{"compound": "CsCl-type CoSi", "space_group": "Pm-3m", "experimental value": "CoSi (P213): Sommerfeld coefficient = 1 mJ/(mol K²) (at a low temperature, from the heat capacity, on a single crystal)", "method": "PBEsol+DMFT", "electronic heat capacity coefficient γ [mJ/(mol K²)]": 6.508}
{"compound": "Ir₂MoIn", "space_group": "P4/mmm", "method": "r2SCAN meta-GGA", "energy above hull [meV/atom]": 81, "cohesive energy [eV/atom]": 5.82, "states at Fermi level [per eV per atom]": 0.47, "unenhanced Sommerfeld coefficient [mJ/(mol K²)]": 4.44, "density [g/cm³]": 15.69, "formation energy with spin-orbit coupling [eV/atom]": -0.231}